NdPO4 in P21/c was studied in BLYP, where its heat of formation equals -3.00 eV atom⁻¹. Measurements on it find a formation enthalpy of -1965 kJ/mol (monazite, powder, 298.15 K, high temperature drop solution calorimetry).
PtAuZn2 in Cmmm was studied in r²SCAN, where its heat of formation equals -0.41 eV atom⁻¹.
Within r2SCAN+rVV10, NdDyH2I4 in P-6m2 is found to have a heat of formation of -1.42 eV atom⁻¹.
Within r²SCAN, Na6Si3OS8 in P2_1/c is found to have a heat of formation of -1.38 eV atom⁻¹.
HfZr2Zn3 in P4/mmm was studied in HSE06, where its heat of formation equals -0.26 eV atom⁻¹.
Cs2SeCl2Br4 in I4/mmm was studied in r²SCAN, where its heat of formation equals -1.26 eV atom⁻¹.
La2CuAlO6 in R32 was studied in HSE06, where its heat of formation equals -2.71 eV atom⁻¹.
Within r²SCAN, LaYIr2Zn in Pmmn (2 + 2 superlattice) is found to have a heat of formation of -0.80 eV atom⁻¹.
FrPd2F5 in Imma was studied in r²SCAN, where its heat of formation equals -1.86 eV atom⁻¹.
Y12Ni6In in Im-3 was studied in r²SCAN, where its heat of formation equals -0.34 eV atom⁻¹.
Mg2Rh2Zn3 in C2/m was studied in r²SCAN, where its heat of formation equals -0.39 eV atom⁻¹.
Sr2YbNbO6 in P21/c was studied in r2SCAN, corrected for spin-orbit coupling, where its heat of formation equals -3.31 eV atom⁻¹.